Q: What does PBEsol, quasi-harmonic to first order, at constant pressure, with the electrons' part, if any give for NaPd2In (space group I4/mmm, no. 139)?
A: The heat capacity at constant pressure at 300 K by PBEsol is 99.2 J/(mol K).

In experiments on CsI (CsCl structure, Pm-3m), the Grüneisen parameter is 2 (298 K, thermal expansion data). In experiments on CsI (Pm-3m), the linear thermal expansion coefficient is 48.6 10⁻⁶/K (300 K), the heat capacity is 52.8 J/(mol K) (298.15 K, evaluated compilation) and the standard entropy is 123.1 J/(mol K) (298 K).
Q: What does DFT (PBEsol) give for CsI (space group Fm-3m)?
A: The mean linear thermal expansion coefficient at 300 K is 40.51 10⁻⁶/K, the mean Grüneisen parameter at 300 K is 1.656, the heat capacity at constant pressure at 300 K is 52.64 J/(mol K) and the entropy at 298.15 K is 126.18 J/(mol K).

Task: estimate the a learned potential, harmonic, on a structure that the potential relaxed and DFT didn't result for KLiAl2B2O7 (space group P312).
Answer: ratio of the lowest phonon gap's upper edge to its lower (1 if there is no gap) by a learned potential 1.03, zero-point energy by a learned potential 98.1 meV per atom and vibrational entropy at 298 K by a learned potential 200 J/(mol K)

Task: estimate the PET-OMAD-S (machine-learned potential) result for InBP2 (space group R3m, no. 160).
Answer: entropy at 298.15 K 90.72 J/(mol K)

Measurements on IrO2 (P42/mnm) at ambient pressure find a linear thermal expansion coefficient of 1.7 10⁻⁶/K (along c, 300 K) and a heat capacity of 57.3 J/(mol K) (298 K). Measurements on IrO2 (tetragonal, P42/mnm) at ambient pressure find a standard entropy of 51 J/(mol K) (298 K).
Q: What does PET-OMAD-S (machine-learned potential) give for rutile IrO2 (P = 3 GPa)?
A: The lowest optical phonon at the zone centre (negative if imaginary) is 156.9 cm⁻¹, the mean linear thermal expansion coefficient at 300 K is 2.086 10⁻⁶/K, the mean Grüneisen parameter at 300 K is 0.675, the heat capacity at constant pressure at 300 K is 51.42 J/(mol K) and the entropy at 298.15 K is 49.14 J/(mol K).

Task: estimate the PBEsol, harmonic result for KNa3Cl4 (space group Pm-3m).
Answer: ratio of the lowest phonon gap's upper edge to its lower (1 if there is no gap) by PBEsol 1, zero-point energy by PBEsol 23.4 meV per atom, vibrational entropy at 298 K by PBEsol 318.4 J/(mol K) and harmonic heat capacity at 298 K by PBEsol 192.8 J/(mol K)

Task: estimate the DFT (PBEsol) result for LaIr2Si2 (space group I4/mmm).
Answer: lowest optical phonon at the zone centre (negative if imaginary) 115.4 cm⁻¹, mean linear thermal expansion coefficient at 300 K 7.088 10⁻⁶/K, mean Grüneisen parameter at 300 K 1.575, heat capacity at constant pressure at 300 K 114.60 J/(mol K) and entropy at 298.15 K 148.80 J/(mol K)

Experiment gives CdSe (P63mc) a linear thermal expansion coefficient of 3.8 10⁻⁶/K (300 K). Experiment gives CdSe (wurtzite (α), P63mc) a heat capacity of 49.43 J/(mol K) (298.15 K). Experiment gives CdSe (α, P63mc) a standard entropy of 84.5 J/(mol K) (single crystal, 298.15 K, vapour pressure).
Task: estimate the PET-OMAD-S (machine-learned potential) result for zinc-blende CdSe.
Answer: mean linear thermal expansion coefficient at 300 K 3.025 10⁻⁶/K, mean Grüneisen parameter at 300 K 0.328, heat capacity at constant pressure at 300 K 48.20 J/(mol K) and entropy at 298.15 K 86.66 J/(mol K)

Measurements on Ca2SiO4 (γ (olivine), Pnma) find a heat capacity of 126.7 J/(mol K) (298 K).
Task: estimate the a learned potential, harmonic, at constant volume, on a structure that the potential relaxed and DFT didn't result for Ca2SiO4 (space group Pna21, no. 33).
Answer: harmonic heat capacity at 298 K by a learned potential 124.6 J/(mol K)

Q: What does PBEsol, quasi-harmonic to first order, at constant pressure, with the electrons' part, if any give for Y2Au2Cd (space group P4/mbm, no. 127)?
A: The heat capacity at constant pressure at 300 K by PBEsol is 127.5 J/(mol K).

Task: estimate the a learned potential, harmonic, at constant volume, on a structure that the potential relaxed and DFT didn't result for CsYZnSe3 (space group Cmcm, no. 63) (element: Cs).
Answer: harmonic heat capacity at 298 K by a learned potential 144.0 J/(mol K)

Q: What does PET-OMAD-S (machine-learned potential) give for β-CdIn2Se4 (space group I-4, no. 82)?
A: The mean linear thermal expansion coefficient at 300 K is 10.34 10⁻⁶/K, the mean Grüneisen parameter at 300 K is 0.625, the heat capacity at constant pressure at 300 K is 168.91 J/(mol K) and the entropy at 298.15 K is 292.60 J/(mol K).

Q: What does DFT (PBEsol) give for Heusler TaRu2Ga (space group Fm-3m)?
A: The lowest optical phonon at the zone centre (negative if imaginary) is 164.2 cm⁻¹, the mean linear thermal expansion coefficient at 300 K is 6.443 10⁻⁶/K, the mean Grüneisen parameter at 300 K is 1.902, the heat capacity at constant pressure at 300 K is 94.64 J/(mol K) and the entropy at 298.15 K is 121.36 J/(mol K).

Q: What does PBEsol, quasi-harmonic to first order, at constant pressure, with the electrons' part, if any give for NiH (space group P63/mmc, no. 194)?
A: The heat capacity at constant pressure at 300 K by PBEsol is 36.0 J/(mol K).

Task: estimate the PBEsol, quasi-harmonic to first order, at constant pressure result for Zr3O (space group R-3c, no. 167).
Answer: heat capacity at constant pressure at 300 K by PBEsol 90.4 J/(mol K)

Experimentally, BeTe (F-43m) at ambient pressure has a linear thermal expansion coefficient of 7.66 10⁻⁶/K (300 K, handbook value).
Task: estimate the DFT (PBEsol) result for BeTe (space group F-43m) (at 2 GPa).
Answer: mean linear thermal expansion coefficient at 300 K 6.143 10⁻⁶/K, mean Grüneisen parameter at 300 K 0.802, heat capacity at constant pressure at 300 K 40.62 J/(mol K) and entropy at 298.15 K 51.80 J/(mol K)

Q: What does r2SCAN+rVV10, harmonic, at constant volume give for ZrTeSe (space group P3m1, no. 156) (at: A)?
A: The harmonic heat capacity at 298 K by r2SCAN is 72.0 J/(mol K).

Q: What does PET-OMAD-S (machine-learned potential) give for B2 RhY (space group Pm-3m)?
A: The mean linear thermal expansion coefficient at 300 K is 10.63 10⁻⁶/K, the mean Grüneisen parameter at 300 K is 1.696, the heat capacity at constant pressure at 300 K is 49.06 J/(mol K) and the entropy at 298.15 K is 78.78 J/(mol K).

As measured, ZnS (F-43m) has a linear thermal expansion coefficient of 6.3 10⁻⁶/K (273 K, multispectral-grade CVD), a Grüneisen parameter of -0.14 (zincblende, low-temperature limit, from thermal expansion), a heat capacity of 47.2 J/(mol K) (cubic, single crystal, 298 K) and a standard entropy of 57.7 J/(mol K) (298 K, more stable of two crystalline forms).
Task: estimate the DFT (PBEsol) result for sphalerite (ZnS).
Answer: mean linear thermal expansion coefficient at 300 K 6.718 10⁻⁶/K, mean Grüneisen parameter at 300 K 0.825, heat capacity at constant pressure at 300 K 45.18 J/(mol K) and entropy at 298.15 K 58.56 J/(mol K)

Q: What does a learned potential, harmonic, at constant volume, on a structure that the potential relaxed and DFT didn't give for RuRhSn (space group Pnma) (element: Sn)?
A: The harmonic heat capacity at 298 K by a learned potential is 71.1 J/(mol K).

Q: What does DFT (PBEsol) give for AlBP2 (space group P-4m2, no. 115)?
A: The lowest optical phonon at the zone centre (negative if imaginary) is 179.4 cm⁻¹, the mean linear thermal expansion coefficient at 300 K is 3.343 10⁻⁶/K, the thermal expansion coefficient across the c axis at 300 K is 3.348 10⁻⁶/K, the thermal expansion coefficient along the c axis at 300 K is 3.333 10⁻⁶/K, the mean Grüneisen parameter at 300 K is 0.585 and the heat capacity at constant pressure at 300 K is 74.40 J/(mol K).

Task: estimate the DFT (PBEsol) result for Na2In2SeS3 (space group Cm, no. 8).
Answer: mean electronic relative permittivity 6.397, mean linear thermal expansion coefficient at 300 K 19.15 10⁻⁶/K, mean Grüneisen parameter at 300 K 1.494, heat capacity at constant pressure at 300 K 193.60 J/(mol K), entropy at 298.15 K 276.56 J/(mol K) and long-wavelength refractive index (mean over directions) 2.529

Task: estimate the PBEsol, harmonic, at constant volume result for ZrGeSb (space group P4/nmm, no. 129) (element: Sb).
Answer: harmonic heat capacity at 298 K by PBEsol 71.1 J/(mol K)

Q: What does a learned potential, harmonic, at constant volume, on a structure that the potential relaxed and DFT didn't give for K3ScBr6 (space group R-3)?
A: The harmonic heat capacity at 298 K by a learned potential is 242 J/(mol K).